Simulation summary

r2SCAN+U+rVV10 gives VKCsCl<sub>6</sub> (No. 8) a Cs 5p orbital occupancy per atom of 6.0, a centroid of the occupied Cs 5p PDOS (E<sub>VBM</sub> = 0) of -6.30 eV, a K 3p orbital occupancy per atom of 6.0, a centroid of the occupied K 3p PDOS (E<sub>VBM</sub> = 0) of -12.21 eV, a V 3d orbital occupancy per atom of 3.3 and a centroid of the occupied V 3d PDOS (E<sub>VBM</sub> = 0) of -2.79 eV.
HSE06 hybrid DFT gives FrHS2O6F2 (C2/c) a theoretical E<sub>g</sub>^dir of 7.57 eV, a theoretical energy gap including spin-orbit interaction of 7.53 eV and a theoretical lowest direct energy gap with spin–orbit effects of 7.53 eV.
r2SCAN meta-GGA predicts that Al<sub>6</sub>AuSr (No. 123) has a DOS at the Fermi level of 0.21 per eV per atom.
r2SCAN+U gives monoclinic Na₂CoCl₆ (P2₁/c) a sodium electric field gradient (V<sub>zz</sub>) of -0.33 ×10²¹ V/m², a η<sub>Q</sub>(Na) of 0.88, a magnitude of the Na quadrupole coupling constant of 0.830 MHz, a highest nuclear quadrupole resonance frequency of sodium of 0.466 MHz, a cobalt electric field gradient (V<sub>zz</sub>) of 12.4 ×10²¹ V/m² and a η<sub>Q</sub>(Co) of 0.46.
r2SCAN+SOC predicts that RbPbLaBr6 (P-31c) has a VB spin splitting of 0.00 meV, a k-linear spin-splitting coefficient of the valence band of 0.00 eV Å, a spin-orbit-induced spin splitting in the conduction band of 0.00 meV and a k-linear conduction-band spin-splitting coefficient of 0.00 eV Å.
r2SCAN meta-GGA predicts that yttrium orthovanadate (No. 63) has a r²SCAN bandgap excluding SOC of 3.70 eV. Experimentally, YVO4 (zircon, I41/amd) has a band gap of 3.8 eV (single crystal, optical absorption and reflectance).
r2SCAN+D3 predicts that cubic perovskite lithium barium fluoride has an enthalpy of formation of -3.84 eV/atom.
r2SCAN+rVV10 gives C20H13IO2S (P-1) an energy separation between the two highest valence bands of 0.00 eV.
vdW-DF3-opt2 predicts that rock-salt lanthanum monotelluride has an enthalpy of formation of -1.61 eV/atom. In experiments on LaTe (Fm-3m), the formation enthalpy is -279.2 kJ/mol (298 K, Knudsen effusion mass spectrometry).
r2SCAN meta-GGA predicts that In<sub>5</sub>La<sub>6</sub>Ca (No. 71) has a PDOS(E<sub>F</sub>) of calcium 3d orbitals per eV per atom of Ca of 0.23, a PDOS(E<sub>F</sub>) of lanthanum 5d orbitals per eV per atom of La of 0.96, a PDOS(E<sub>F</sub>) of lanthanum 4f orbitals per eV per atom of La of 0.092, a PDOS(E<sub>F</sub>) of indium 5s orbitals per eV per atom of In of 0.039 and a PDOS(E<sub>F</sub>) of indium 5p orbitals per eV per atom of In of 0.39.
r2SCAN+rVV10 with HSE06 band edges gives Fm-3m Na2S(110) on F-43m BAs(110) a valence band offset (Na<sub>2</sub>S relative to BAs) of -2.70 eV and a conduction band offset (Na<sub>2</sub>S relative to BAs) of -0.869 eV.
r2SCAN+rVV10 predicts that LiF (100) deposited on tetragonal HfO<sub>2</sub> (001) has a work of separation W<sub>sep</sub> of 0.518 J m⁻², a minimum distance across the interface d<sub>min</sub> of 1.93 angstrom and a dipole-induced potential shift at the interface of -1.84 eV.
r2SCAN with HSE06 band edges predicts that Ge on Si's site in BaGeSi3O9 (P-6c2) (in the growth that favours it most) has a formation energy with the Fermi level at midgap of 0.45 eV.
HSE06 hybrid DFT predicts that CdBaO<sub>2</sub> (No. 62) has a theoretical E<sub>g</sub>^dir of 2.36 eV and a theoretical energy gap including spin-orbit interaction of 2.25 eV.
HSE06+SOC predicts that free carriers (electrons) in Sr<sub>2</sub>P<sub>2</sub>S<sub>6</sub> (No. 14) has an absolute Seebeck coefficient S(T = 600 K) at doping level N = 1e+18 cm⁻³ of -693 uV/K, an absolute Seebeck coefficient S(T = 600 K) at doping level N = 1e+19 cm⁻³ of -495 uV/K, an absolute Seebeck coefficient S(T = 600 K) at doping level N = 1e+20 cm⁻³ of -300 uV/K and an absolute Seebeck coefficient S(T = 600 K) at doping level N = 1e+21 cm⁻³ of -127 uV/K.
r2SCAN+rVV10 predicts that Y<sub>2</sub>LaSr<sub>3</sub>Te<sub>6</sub> (No. 12) has a PDOS(E<sub>F</sub>) of strontium 4d orbitals per eV per atom of Sr of 0.36, a PDOS(E<sub>F</sub>) of lanthanum 5d orbitals per eV per atom of La of 1.18, a PDOS(E<sub>F</sub>) of lanthanum 4f orbitals per eV per atom of La of 0.18, a PDOS(E<sub>F</sub>) of yttrium 4d orbitals per eV per atom of Y of 1.13, a PDOS(E<sub>F</sub>) of tellurium 5s orbitals per eV per atom of Te of 0.004 and a PDOS(E<sub>F</sub>) of tellurium 5p orbitals per eV per atom of Te of 0.065.
r2SCAN meta-GGA predicts that Pt<sub>3</sub>Sr<sub>2</sub> (No. 64) has a C44 of 33.5 GPa, a C55 of 56.9 GPa and a C66 of 27.0 GPa.
r2SCAN with HSE06 band edges predicts that Se incorporated on the P sublattice in Ag<sub>3</sub>P<sub>11</sub> (No. 8) (Wyck. 2a, frac. coords. 0.81 0 0.04, most defect-favoring growth limit) has a formation energy with the Fermi level at midgap of 0.86 eV.
HSE06 hybrid DFT predicts that Pt<sub>4</sub>V<sub>3</sub>Ta (No. 139) has a compression modulus of 270 GPa.
r2SCAN meta-GGA gives RhFe<sub>3</sub>NbHf (No. 186) an elastic shear modulus of 70 GPa and an E of 185 GPa.
HSE06 hybrid DFT gives Te incorporated on the As sublattice in Co<sub>5</sub>Ta<sub>4</sub>As<sub>5</sub> (No. 82) (Wyck. 2c, x/a = 0, y/b = 0.5, z/c = 0.25) a (1+/0) charge transition level above the VBM of 1.83 eV and a donor ionization energy (1+/0) of 0.05 eV.
r2SCAN+rVV10 predicts that Ta<sub>2</sub>C (10-10) deposited on AlN (10-10) (remark: this method failed a lab check: work of separation) has a work of separation W<sub>sep</sub> of 4.50 J m⁻².
MACE-MPA-0 (machine-learned potential) predicts that Al<sub>3</sub>Co<sub>4</sub>Ge (No. 123) has a cell volume per atom of 11.6 Å³ per atom.
r2SCAN meta-GGA gives SrPd4O8 (R-3m) an average atomic basin volume of strontium from Bader analysis of 19.2 Å³, an average atomic basin volume of palladium from Bader analysis of 12.4 Å³ and an average atomic basin volume of oxygen from Bader analysis of 13.8 Å³.
DFT (PBEsol) predicts that Lu incorporated on the Sc sublattice (12-fold site) in MoSc<sub>6</sub>As<sub>2</sub> (No. 189) (substituted fraction x = 1/18) has a ΔE<sub>sub</sub> of 0.37 eV.
DFT (PBEsol) gives V<sub>2</sub>HfN (No. 129) a lowest zone-center optical phonon frequency (negative if imaginary) of 90.36 cm-1.
MACE-MPA-0 (machine-learned potential) predicts that the (11-20) surface of ZnCuRhLa (No. 160) (film thickness 4.3 Å) has a surface energy of 0.96 J m⁻².
HSE06 hybrid DFT predicts that VNiCsBr<sub>6</sub> (No. 5) has a theoretical VBM–CBM gap of 2.56 eV.
r2SCAN+rVV10 shifted to the HSE06 gap gives H<sub>2</sub>SeO<sub>4</sub> (No. 19) a refractive index in the long-wavelength limit of 1.68, a high-frequency dielectric constant ε<sub>∞</sub> of 2.81, a refractive index n (λ = 589 nm) of 1.69, a long-wavelength birefringence of 0.059, a Δn(589 nm) of 0.060 and a constringence of 53.
r2SCAN meta-GGA gives CaY2O4 (Cmcm) (at 300 K) a phonon thermal conductivity of 5.3 W/m-K, an isotopically pure κ<sub>ph</sub> of 5.3 W/m-K, a polycrystalline lattice thermal conductivity (100 nm grain size) of 4.2 W/m-K, a lattice thermal diffusivity of 2.2 mm²/s, a C<sub>V</sub> of 2.43 MJ/(m³ K) and an anharmonic linewidth/frequency (heat-capacity-weighted, %) of 2.9.
r2SCAN meta-GGA predicts that ZrSbSe (No. 71) has an interband part of Im ε(ω) at a photon energy of 0.5 eV of 33, an interband part of Im ε(ω) at a photon energy of 0.75 eV of 13, an interband part of Im ε(ω) at a photon energy of 1 eV of 11, an interband part of Im ε(ω) at a photon energy of 1.25 eV of 12, an interband part of Im ε(ω) at a photon energy of 1.5 eV of 20 and an interband part of Im ε(ω) at a photon energy of 2 eV of 15.
r2SCAN meta-GGA gives CrMoW (No. 156) an average atomic basin volume of tungsten from Bader analysis of 16.9 Å³, an average atomic basin volume of molybdenum from Bader analysis of 15.1 Å³ and an average atomic basin volume of chromium from Bader analysis of 11.1 Å³.